Computed values

When orthorhombic In4GaP4As (Imm2) is calculated with GFN1-xTB (tight binding), the volume is 25.8 Å³ per atom.
When trigonal Mg2Pt3Zn (P-3m1) is calculated with r²SCAN, the width of hyperbolic range is 0.00 eV and the mean interband ε2 from 800 to 2500 nm is 20.
We ran r²SCAN+rVV10 on triclinic C12H36AgBiI12N4 (P-1) and found that its shear modulus is 6.7 GPa, its Young's modulus is 17.3 GPa, its Poisson ratio is 0.29, its density is 3.54 g/cm³, its hydrostatic bulk modulus is 13.6 GPa and its universal anisotropy index is 0.99.
We ran r²SCAN on tetragonal LaFeRhSi2 (I-4m2) and found that its field gradient Vzz (La) is -7.58 ×10²¹ V/m², its field gradient's asymmetry (La) is 0.06, its quadrupole coupling size (La) is 37.7 MHz, its highest NQR line (La) is 8.08 MHz, its field gradient Vzz (Fe) is 2.05 ×10²¹ V/m² and its field gradient's asymmetry (Fe) is 0.45.
We ran r²SCAN on tetragonal La6CoIrIn2 (I4/mmm) and found that its width of hyperbolic range is 0.00 eV and its mean interband ε2 from 800 to 2500 nm is 36.
We ran r²SCAN on orthorhombic Sc3Se2 (Pnma) and found that its energy of formation is -1.45 eV per atom.
We ran r²SCAN+rVV10 on monoclinic RbNpSn2Br8 (P2/m) and found that its magnetisation is 0.11 T.
We ran r²SCAN+rVV10 on trigonal Fr4Ag6S5 (P31m) and found that its energy above hull is 15 meV/atom, its density is 5.58 g/cm³ and its formation energy with spin-orbit coupling is -0.639 eV/atom.
When orthorhombic Cs2TeOF4 (Cmcm) is calculated with r²SCAN (remark: has imaginary modes), the most imaginary phonon frequency is -22 cm-1, the highest phonon frequency is 853 cm-1 and the highest longitudinal phonon frequency at gamma is 853 cm-1.
Measurements on KNaNbOF5 (P4/nmm) find a highest zone-centre phonon of 975 cm⁻¹ (ATR infrared spectroscopy). When orthorhombic KNaNbOF5 (Pna21) is calculated with r²SCAN (remark: without LO-TO splitting), the top optical phonon is 955 cm⁻¹.
When triclinic CuIrS2 (P1) is calculated with r²SCAN, the energy of formation is -0.34 eV per atom.
We ran HSE on CaFe5O7 (P21/m) and found that its calculated least direct gap is 1.05 eV.
When Ba3AlHO4 (Pnma) (at 300 K) is calculated with r²SCAN, the frequency below which heat is carried (50%) is 41 cm-1 and the frequency below which heat is carried (90%) is 132 cm-1.
We ran MACE-MPA-0 (machine-learned potential) on tetragonal PtNi3Si2 (P4mm) and found that its elastic constant C44 is 30.48 GPa, its Poisson's ratio (Hill average) is 0.400, its longitudinal speed of sound in a polycrystal is 5.027 km/s, its transverse speed of sound in a polycrystal is 2.049 km/s and its elastic Debye temperature is 299.8 K.
We ran r²SCAN+U on triclinic Li3MnV(PO4)2F2 (P-1) and found that its net moment is 0.00 μB per atom.
We ran HSE on a (2 0 -1) slab of monoclinic SrRuO3 (Cm) (terminated by SrO over 2 O, from the bulk band edges) and found that its surface electron affinity is 3.80 eV.
When rhombohedral Ca4MgZn3 (R-3m) is calculated with r²SCAN, the unscreened plasma energy of free electrons is 5.38 eV, the least unscreened plasma energy over polarisations is 5.31 eV, the lowest plasmon is 11.14 eV, the plasmonic quality −ε1/ε2 at 633 nm is 0.31, the sunlight absorbed by an opaque piece is 31 % and the daylight through a 10 nm film is 36 %.
We ran r²SCAN on hexagonal Ca2Mg3Cu (P63/mmc) and found that its nearest neighbours (Mg–Cu) is 2.90 Å and its nearest neighbours (Ca–Mg) is 3.41 Å.
When a neutral Co interstitial in 4H-SiC (P63mc) (72-atom cell) is calculated with HSE, the calculated gap between filled and empty levels is 1.531 eV, the net spin moment of the cell is 1 μB and the largest spin moment on one atom is 0.844 μB.
When AlBN2 (R3m) (at 6 GPa) is calculated with PET-MAD-S 1.6 (machine-learned potential), the volume is 8.0 Å³ per atom.
When cubic Ba2FeTaO6 (Fm-3m) is calculated with HSE, the sizes of the largest moments within atomic spheres (Fe) is 4.09 μB.
We ran r²SCAN+rVV10 on cubic In3AlSb4 (P-43m) and found that its shear modulus is 24.5 GPa, its Young's modulus is 62.8 GPa, its Poisson ratio is 0.28, its density is 5.37 g/cm³, its hydrostatic bulk modulus is 48.6 GPa and its universal anisotropy index is 0.56.
We ran GGA-PBEsol on trigonal CdZn5S5Se (P3m1) and found that its elastic constant C13 is 45.04 GPa, its elastic constant C33 is 135.6 GPa, its elastic constant C44 is 24.58 GPa, its Poisson's ratio (Hill average) is 0.321, its longitudinal speed of sound in a polycrystal is 4.936 km/s and its transverse speed of sound in a polycrystal is 2.534 km/s.
We ran HSE on the (010) surface of CaB3O3(OH)5·H2O (P-1) (ending in H over O2H, from the bulk band edges) and found that its surface ionization energy is 8.19 eV.